DFT results

formula & symmetry & case & experimental value & theory & remark & result \\
\hline
Y₂Si₂O₇(110) deposited on MgV₂O₆(001) & - & - & - & r2SCAN+rVV10 with HSE06 band edges & - & valence offset (film less substrate) 0.13 eV; conduction offset (film less substrate) 2.76 eV \\
Na2 O13 W4 & No. 12 & holes in the valence band & - & r2SCAN+SOC & - & Seebeck coefficient at 300 K (doping 1e+18 per cm³) 703 μV/K; Seebeck coefficient at 300 K (doping 1e+19 per cm³) 504 μV/K; Seebeck coefficient at 300 K (doping 1e+20 per cm³) 305 μV/K; Seebeck coefficient at 300 K (doping 1e+21 per cm³) 103 μV/K \\
Ge1 S3 Si1 & No. 14 & substitutional P impurity at the Si site & - & r2SCAN+rVV10 with HSE06 band edges & - & transition level above valence band (+1/-1) 1.60 eV; transition level below conduction band (+1/-1) 1.30 eV \\
GaSb/Al0.4375Ga0.5625Sb on GaSb(001) & - & - & - & HSE06+SOC & - & electron barrier from the first layer into the second 0.335 eV; hole barrier from the first layer into the second 0.195 eV; calculated first layer's gap 0.589 eV; calculated second layer's gap 1.120 eV \\
TiO₂(101) [P4₂/mnm] covered by SrPd₅(101̄0) & - & - & - & r2SCAN+rVV10 & this method failed a lab check: work of separation & work of separation 1.58 J/m² \\
Mg1 Nd2 O6 Sn1 & No. 14 & - & - & r2SCAN meta-GGA & - & elastic constant (C46) 3.6 GPa \\
Sr5Mn2N6 & C2/c & - & - & r2SCAN meta-GGA & - & elastic constant (C46) -7.0 GPa \\
As1 Rb3 S11 Ta2 & No. 9 & - & optical gap = 2.21 eV (powder, electronic absorption spectroscopy) & HSE06+D3 & - & calculated least direct gap 2.86 eV \\
La6Ge2PTe3 & C2/m & - & - & r2SCAN+rVV10 & - & resistivity times mean free path along worst axis 58.3 ×10⁻¹⁶ Ω m² \\
Br1 Lu1 S1 & No. 59 & - & density = 5.67 g/cm³ (FeOCl type, X-ray density) & r2SCAN+rVV10 & - & shear modulus 20.4 GPa; Young's modulus 49.0 GPa; Poisson ratio 0.20; density 5.77 g/cm³; hydrostatic bulk modulus 18.3 GPa; universal anisotropy index 3.3 \\
Al2 Ca1 O6 Si1 & No. 9 & - & - & r2SCAN meta-GGA & - & powder d 0.38 pm/V; largest d with pump and harmonic polarised alike 0.88 pm/V; Miller ratio 0.048 pm/V \\
Ge1 In2 Mn1 O6 & No. 146 & - & - & r2SCAN+U & - & Curie Weiss temperature -12 K \\
La1 Mn2 O7 Sr2 & No. 107 & - & La1 Mn2 O7 Sr2 (bilayer Ruddlesden-Popper, tetragonal, type-A AFM, I4/mmm): ordered moment = 2.63 μB (for Mn, 20 K, single crystal neutron diffraction) & HSE06 hybrid DFT & - & sizes of the largest moments within atomic spheres (Mn) 3.11 μB \\
Mn3Fe2Ir2Ga & P-4m2 & - & - & r2SCAN with spin-orbit coupling, self-consistent & - & self-consistent anisotropy constant K in r2SCAN 8.17 MJ/m³; self-consistent anisotropy energy per magnetic atom in r2SCAN 1.094 meV \\
CsHg2P & I41/amd & - & - & GGA-PBEsol & - & density of states within about 0.2 eV of the Fermi level 0.693 states/eV per atom \\
Ag2 O2 Zn1 & No. 96 & - & - & HSE06 hybrid DFT & - & calculated least direct gap 1.31 eV; calculated band gap with spin-orbit coupling 1.29 eV \\
Ca1 I2 & No. 166 & freestanding sheet, 4 layers & - & r2SCAN+D3(BJ) & - & cleavage energy 0.17 J/m² \\
C30H12S4 & P-1 & - & - & rVV10 & - & density 1.603 g/cm³; mean distance to the nearest neighbour 1.273 Å; lattice constant a 9.154 Å; lattice constant b 10.38 Å; lattice constant c 13.09 Å; mean distance from the S site to its first shell of neighbours 1.713 Å \\
(100)-oriented P6 Rh7 Sr2 surface & No. 113 & - & - & r2SCAN meta-GGA & - & work function 4.11 eV \\
Se2 Si1 & No. 122 & - & Se2 Si1 (phase not stated): density = 3.665 g/cm³, cohesive energy = 3.61 eV per atom (heats of formation) & r2SCAN meta-GGA & - & density 3.89 g/cm³; energy above competing phases 17 meV/atom; cohesive energy 3.75 eV/atom \\
N1 Sc3 Sn1 & No. 221 & - & - & r2SCAN meta-GGA & - & density 5.06 g/cm³; energy above competing phases -10 meV/atom; cohesive energy 5.32 eV/atom; states at Fermi level 0.57 per eV per atom \\
NiIn4Ag & P4/mmm & - & - & MACE-MPA-0 (machine-learned potential) & - & elastic constant C11 71.22 GPa; elastic constant C12 48.87 GPa; elastic constant C13 40.35 GPa; elastic constant C33 65.78 GPa; elastic constant C44 -19.85 GPa \\
Ba1 Pa1 Rb2 S4 & No. 10 & - & - & r2SCAN+rVV10 & - & energy above hull 16 meV/atom; cohesive energy 4.80 eV/atom; density 4.44 g/cm³; formation energy with spin-orbit coupling -1.919 eV/atom \\
Au5 Zn1 & No. 65 & - & - & r2SCAN meta-GGA & - & colour CIELAB (L*) 87; colour CIELAB (a*) 6; colour CIELAB (b*) 22; colour CIELAB (C*) 23 \\